Simulation summary

| formula | symmetry | system | theory | remark | result | measured |
|---|---|---|---|---|---|---|
| Al₂CS | I4̄2d | Li incorporated on the Al sublattice | the study of a defect (r2SCAN, along one configuration coordinate) | - | full width at half height of the defect luminescence band at 300 K 0.48 eV; defect electron-phonon coupling strength (Huang-Rhys S) 10.5 | - |
| Ca₃Ni₇Cu₂ | R3̄m | - | r²SCAN | - | Curie temperature 85 K; magnetic transition temperature from mean-field theory (MFT) 112 K; asymptotic Curie temperature 111 K; bandwidth of the spin-wave dispersion 392 meV | - |
| K₃Pm₂TbS₆ | C2/m | - | r2SCAN+rVV10 | 4f levels left out | energy above hull (E_hull) 2 meV per atom; mass per unit volume 3.95 g/cm³ | - |
| La2Rh3As | R-3m | - | r²SCAN | - | shear elastic modulus 20.8 GPa; elastic modulus 59.2 GPa; ν 0.43; mass per unit volume 9.70 g/cm³; inverse volume compressibility 131 GPa; AU 45 | - |
| ordered Sn₀.₂₅Ge₀.₇₅Te | Pmn2₁ | conduction-band electrons | r2SCAN with spin–orbit coupling | The undoped crystal's own electrons and holes change the coefficient by 10 μV/K or more up to 10¹⁸ per cm³ at 600 K and up to 10¹⁹ at 900 K, and the second set's often at heavier doping and lower temperature too. Those values, of which some even have their sign reversed, hang on the gap, and on giving electrons and holes the same relaxation time. r2SCAN usually makes a gap too narrow. HSE06 gives these bands a gap of 0.64 eV | (S²σ/τ)_max at T = 300 K 26 ×10¹⁰ W/(m K² s); (S²σ/τ)_max at T = 600 K 86 ×10¹⁰ W/(m K² s); (S²σ/τ)_max at T = 900 K 150 ×10¹⁰ W/(m K² s) | - |
| MnTiSnO6 | P42nm | 119Sn Mössbauer spectrum | r²SCAN | - | tin isomer shift referenced to SnO₂ or CaSnO₃ 0.09 mm/s; Sn quadrupole splitting 0.40 mm/s; EFG Vzz (Sn) -4.48 ×10²¹ V/m²; (Vxx − Vyy)/Vzz at the Sn site 0.74 | - |
| C16H19BrN2O2 | P21 | - | HSE | - | calculated lowest direct bandgap 4.27 eV; calculated Eg (with SOC) 4.19 eV | - |
| Bi₂Al₄O₉ | Pbam | - | r²SCAN | - | lattice thermal conductivity κa at 300 K from r2SCAN BTE calculations 7.72 W/(m K); phonon thermal conductivity along b at 300 K from r²SCAN Boltzmann transport calculations 9.13 W/(m K); lattice thermal conductivity along the c axis at 300 K (BTE, r2SCAN) 9.46 W/(m K); MFP below which phonons contribute 50% of κ_lat at 300 K (r²SCAN, BTE) 105.0 nm; isotopically pure average lattice thermal conductivity at 300 K (r2SCAN, BTE) 8.81 W/(m K); relative weight of four-phonon processes in the scattering of heat-conducting phonons at 300 K (r2SCAN Boltzmann transport) 5.1 % | - |
| Ti2AlC MAX phase | P63/mmc | - | rev-vdW-DF2 | - | E_form -0.78 eV/atom | - |
| AgInS2 | P3m1 | - | r²SCAN | - | volume per atom 21.7 Å3/atom | AgInS2 (R-3m): volume 19.76 Å³/atom (diffraction) |
| Rb₂PtS₂ | Immm | (001) surface, outermost layer Rb, subsurface PtS₂, from the bulk band edges | r2SCAN+rVV10 | The ionisation energy lies outside the usual range, so it may be wrong | surface electron affinity 0.29 eV | - |
| Sr₂Ti₂SbAsOF₂ | I4mm | - | r²SCAN | - | EFG Vzz (Ti) 6.17 ×10²¹ V/m²; (Vxx − Vyy)/Vzz at the Ti site 0.09; magnitude of the Ti quadrupole coupling constant 36.8 MHz; highest pure quadrupole resonance frequency of titanium 7.88 MHz; EFG Vzz (Sb) -9.72 ×10²¹ V/m²; (Vxx − Vyy)/Vzz at the Sb site 0.01 | - |
| CaAu₂(SO₄)₄ | C2/m | - | r²SCAN | - | frequency of the strongest IR mode 860 cm-1; maximum IR mode intensity 5073 km/mol; total integrated IR intensity 14724 km/mol; highest polar longitudinal optical phonon frequency 1351 cm-1 | - |
| LiBiPd₂O₄ | P4/nmm | conduction-band electrons | r2SCAN with spin–orbit coupling | The undoped crystal's own electrons and holes change the coefficient by 10 μV/K or more up to 10¹⁸ per cm³ at 600 K and up to 10¹⁹ at 900 K, and the second set's often at heavier doping and lower temperature too. Those values hang on the gap, and on giving electrons and holes the same relaxation time. r2SCAN usually makes a gap too narrow. HSE06 gives these bands a gap of 1.66 eV | thermopower S with 1e+18 carriers/cm³ at 900 K -231 μV/K; thermopower S with 1e+19 carriers/cm³ at 900 K -378 μV/K; thermopower S with 1e+20 carriers/cm³ at 900 K -227 μV/K; thermopower S with 1e+21 carriers/cm³ at 900 K -87 μV/K | - |
| W₃Se₂S₄ | P6̄m2 | - | r2SCAN and r2SCAN+rVV10 | signs depend on the cell's orientation | electronic part of the linear electro-optic coefficient r22 -0.33 pm/V | - |
| Sc2InSn2 | P4/mbm | - | r²SCAN | - | Sc 3d projected DOS at the Fermi level (states/eV per Sc atom) 0.85; In 5s projected DOS at the Fermi level (states/eV per In atom) 0.30; In 5p projected DOS at the Fermi level (states/eV per In atom) 0.19; Sn 5s projected DOS at the Fermi level (states/eV per Sn atom) 0.071; Sn 5p projected DOS at the Fermi level (states/eV per Sn atom) 0.28 | - |
| C14H6F8Si | C2/c | - | r2SCAN+rVV10 | - | number of 2p electrons per fluorine atom in filled states 5.2; occupied F 2p band centre relative to the VBM -6.25 eV | - |
| Fe2CoRh8 | C2/m | - | r²SCAN | - | average volume of iron atoms by Bader partitioning 10.1 Å³; average volume of cobalt atoms by Bader partitioning 10.4 Å³; average volume of rhodium atoms by Bader partitioning 14.5 Å³ | - |
| Mg₆AgIn₃ | P2₁/m | - | r²SCAN | - | worst-axis resistivity scaling figure of merit ρ0 × λ 15.9 ×10⁻¹⁶ Ω m² | - |
| LaAgSnSe₃ | Pnma | - | r2SCAN+rVV10 | - | EFG Vzz (Sn) -6.17 ×10²¹ V/m²; (Vxx − Vyy)/Vzz at the Sn site 0.32 | - |
| Pd₂InO₄ | I4₁/a | - | HSE | - | calculated E_gap 0.00 eV | - |
| Ag₃GeF₈ | C222 | - | r²SCAN | elastically unstable | mass per unit volume 4.52 g/cm³ | - |
| TaNbN | P3̄m1 | - | PET-MAD-S 1.6 (machine-learned potential) | - | c11 361.6 GPa; c12 153.1 GPa; c13 173.4 GPa; c33 386.8 GPa; c44 19.03 GPa | - |
| vacancy-ordered double perovskite Cs₂TeBr₆ | Fm3̄m | - | GGA-PBEsol | - | lowest Γ-point phonon frequency excluding acoustic modes (imaginary reported as negative) 27.75 cm-1 | - |